Computed values

According to r2SCAN+rVV10, Sn<sub>2</sub>ZnCdN<sub>4</sub> (I-4) has a V/N of 14.4 Å^3/atom. At the HSE06 level, Z phase (CrTaN) (+1% biaxial strain parallel to (100)) shows a V/N of 11.0 Å^3/atom. According to r2SCAN, SnSi<sub>23</sub> (Pm-3n) has a V/N of 22.1 Å^3/atom. According to HSE06, Mg<sub>4</sub>K<sub>2</sub>Cs<sub>2</sub>SbAs<sub>3</sub> (I4mm) has a V/N of 31.1 Å^3/atom. According to r2SCAN+rVV10, gold (Au) (P6<sub>3</sub>/mmc) has a V/N of 17.2 Å^3/atom. Measurements on Au (Fm-3m) find a volume of 16.96 Å³/atom (diffraction). According to r2SCAN, ZnCu<sub>6</sub>Y<sub>2</sub> (P-3m1) has a V/N of 15.8 Å^3/atom. At the r2SCAN level, CuZr<sub>2</sub> (I4/mcm) shows a V/N of 19.0 Å^3/atom. In the lab, CuZr2 (I4/mmm) shows a volume of 19.33 Å³/atom (diffraction). At the r2SCAN level, ZrMn6GaGe5 (P-6m2) shows a V/N of 14.2 Å^3/atom.